Calculated properties

Task: estimate the HSE06 result for AlSnO<sub>4</sub>B (space group Pnma).
Answer: theoretical bandgap 3.44 eV
In the lab, it shows a band gap of 3.69 eV (powder, UV/Vis diffuse reflectance).

Task: estimate the r2SCAN result for Pa<sub>4</sub>La<sub>2</sub>O<sub>13</sub> (space group C2/m).
Answer: theoretical density 9.44 g/cm^3 and cohesive energy (E<sub>coh</sub>) 7.54 eV per atom

Q: What does PBE give for Na3Ag3Sb2 (space group R-3m)?
A: The theoretical density is 4.99 g/cm^3, the decomposition energy ΔE<sub>d</sub> (compound minus competing phases) is 2 meV per atom and the cohesive energy (E<sub>coh</sub>) is 2.30 eV per atom.

Q: What does crystal optics for second-harmonic generation (r²SCAN's bands, shifted to HSE06's gap) give for LiBF3(BF4) (space group P3) (wavelength: 532)?
A: The double refraction for 532 nm light is 0.024 and the short-wavelength phase-matching cutoff is 184 nm.

Q: What does PBE give for PdGd<sub>2</sub>N<sub>2</sub> (space group I4/mmm)?
A: The theoretical density is 9.44 g/cm^3, the decomposition energy ΔE<sub>d</sub> (compound minus competing phases) is -31 meV per atom, the cohesive energy (E<sub>coh</sub>) is 5.62 eV per atom and the DOS(E<sub>F</sub>) is 0.02 per eV per atom.

Task: estimate the a learned potential, in random cells that it relaxed and DFT didn't result for NiMn<sub>3</sub>N (space group P4/mmm) (pair: Mn Ni).
Answer: ordering energy from a machine-learned potential 107 meV per atom

Task: estimate the r²SCAN+rVV10, averaged at 300 K result for Pt<sub>3</sub>Cs<sub>2</sub>Se<sub>4</sub> (space group Fmmm).
Answer: average hole effective mass 0.93 m0

Task: estimate the PBEsol result for GaYN<sub>2</sub> (space group P-4m2).
Answer: cell volume per atom 14.4 A^3/atom

Q: What does r2SCAN give for hcp Ag ((0001) in-plane biaxial strain of +1%)?
A: The minimum optical phonon frequency ω<sub>min</sub> at the Γ point (imaginary modes negative) is 70.57 cm⁻¹.

Q: What does HSE06 give for BiRbO<sub>2</sub> (space group C2/c)?
A: The optical dielectric constant is 3.43, the min. optical phonon freq. (Γ point) is 55 cm⁻¹ and the top of the phonon spectrum at Γ with the LO–TO correction applied is 614 cm⁻¹.

Q: What does PBEsol give for ZnTe (space group F-43m) ((001) in-plane biaxial strain of +1.6%)?
A: The transverse elastic wave velocity in the polycrystal is 2.052 km/s and the θ<sub>D</sub>^el is 223.8 K.
As measured, unstrained ZnTe (zincblende, F-43m) has a Debye temperature of 223 K (from elastic constants, low-temperature limit).

Q: What does r²SCAN+U give for Sr<sub>13</sub>Ni<sub>8</sub>O<sub>48</sub>P<sub>8</sub> (space group C2/m)?
A: The cell volume per atom is 12.7 A^3/atom.

Q: What does r2SCAN give for Co5Ni3B7 (space group Imm2)?
A: The theoretical density is 7.54 g/cm^3, the decomposition energy ΔE<sub>d</sub> (compound minus competing phases) is 47 meV per atom, the cohesive energy (E<sub>coh</sub>) is 5.63 eV per atom and the DOS(E<sub>F</sub>) is 0.27 per eV per atom.

Task: estimate the r2SCAN result for Zn<sub>2</sub>PtCaGe (space group I4mm).
Answer: total magnetic moment per atom 0.00 Bohr magnetons per atom

Q: What does r²SCAN+rVV10 give for AlSiTe (space group R-3m)?
A: The formation energy from the elements is -0.29 eV per atom.

Q: What does r2SCAN give for Sb2O5 (space group F-43m)?
A: The formation energy from the elements is -1.08 eV per atom.
As measured, Sb2O5 (C2/c) has a formation enthalpy of -234 kcal/mol (298 K).

Q: What does r2SCAN give for CuBaO<sub>2</sub> (space group Cmcm)?
A: The formation energy from the elements is -1.82 eV per atom.

Q: What does r2SCAN give for Zr<sub>2</sub>CP (space group P-3m1)?
A: The minimum optical phonon frequency ω<sub>min</sub> at the Γ point (imaginary modes negative) is 168.6 cm⁻¹, the phonon-limited basal-plane resistivity at 300 K is 105.7 uOhm cm, the phonon-limited resistivity along the c axis at 300 K is 127.9 uOhm cm, the electron-phonon coupling strength λ is 1.587 and the 300 K electron mean free path is 1.732 nm.

Task: estimate the PBEsol result for SiGe (space group P-6m2) ((10-10) in-plane biaxial strain of -1.2%).
Answer: transverse elastic wave velocity in the polycrystal 3.748 km/s and θ<sub>D</sub>^el 449.4 K

Task: estimate the r²SCAN+rVV10 result for beta-HfNI.
Answer: theoretical density 8.57 g/cm^3, decomposition energy ΔE<sub>d</sub> (compound minus competing phases) 41 meV per atom and cohesive energy (E<sub>coh</sub>) 5.95 eV per atom

Task: estimate the PBEsol+DMFT at 600 K with a fixed double counting, paramagnetic result for Cu<sub>5</sub>YO<sub>8</sub>Cl (space group Immm) (double counting: fixed, kelvin: 600).
Answer: DMFT gap in the paramagnetic phase 0.0 eV, largest long-lived local moment of the paramagnet along a single axis from dynamical mean-field theory 0.6 μB and largest DMFT instantaneous local moment m<sub>inst</sub> along the spin quantisation axis 0.89 μB

Task: estimate the EAM (force field) result for Al<sub>5</sub>CuTa<sub>2</sub> (space group P4/mmm).
Answer: minimum optical phonon frequency ω<sub>min</sub> at the Γ point (imaginary modes negative) 61.98 cm⁻¹

Q: What does PET-MAD-S 1.6+D3(BJ) (machine-learned potential) give for a free-standing 2D crystal of GaS (space group R3m) (4L)?
A: The energy of cleavage is 0.30 J/m2.

Task: estimate the r²SCAN+rVV10 result for KHoS2 (space group R-3m).
Answer: cell volume per atom 25.1 A^3/atom
Experimentally, it has a volume of 25.39 Å³/atom (303 K, diffraction).

Task: estimate the PBEsol result for 2H-NbLiS<sub>2</sub> (-1.5% strain applied along the [0001] axis) (remark: doubtful).
Answer: lattice contribution to the c-axis thermal conductivity at 300 K 5.081 W/(m K)

Q: What does r²SCAN+rVV10 fit to orders give for Mn<sub>9</sub>Ba<sub>3</sub>Sb<sub>2</sub>As<sub>6</sub> (space group I-4m2) (transition: Curie)?
A: The Curie–Weiss temperature Θ<sub>CW</sub> from exchange parameters fitted to magnetic orderings is -1899 K.

Task: estimate the AM05 result for Y<sub>2</sub>LaSe<sub>3</sub> (space group Immm) (remark: doubtful: it includes the strain energy of another functional's geometry).
Answer: formation energy from the elements -1.85 eV per atom

Task: estimate the PBEsol result for cubic BaF<sub>2</sub> (space group Fm-3m) (at a pressure of 4 GPa).
Answer: cell volume per atom 18.2 A^3/atom
When BaF2 (Fm-3m) at ambient pressure is measured, the volume is 19.86 Å³/atom (diffraction).

Q: What does PBEsol give for PbSn<sub>2</sub>La (space group P4/mmm)?
A: The formation energy from the elements is -0.59 eV per atom.

Q: What does r²SCAN+rVV10 give for CaInCl3 (space group R-3)?
A: The total magnetic moment per atom is 0.00 Bohr magnetons per atom.

Q: What does r2SCAN give for Zr2CS MAX phase (space group P63/mmc)?
A: The lowest intraband plasma frequency over all polarization directions is 2.55 eV, the maximum plasma frequency over all directions is 3.57 eV, the rms Fermi velocity is 6.03 10⁵ m/s, the product of bulk resistivity and electron mean free path is 29.9 10⁻¹⁶ Ω m², the best-axis ρλ product is 25.4 10⁻¹⁶ Ω m² and the ρ<sub>0λ</sub> along the worst transport axis is 46.6 10⁻¹⁶ Ω m².

Q: What does PBEsol give for TaSi2C3 (space group I-4m2) (remark: doubtful: differences from other cells or methods may come from unequal k-meshes, smearings or other settings)?
A: The direction-averaged CLTE at 300 K is 1.489 ×10⁻⁶ K⁻¹ and the Grüneisen constant γ at 300 K is 0.400.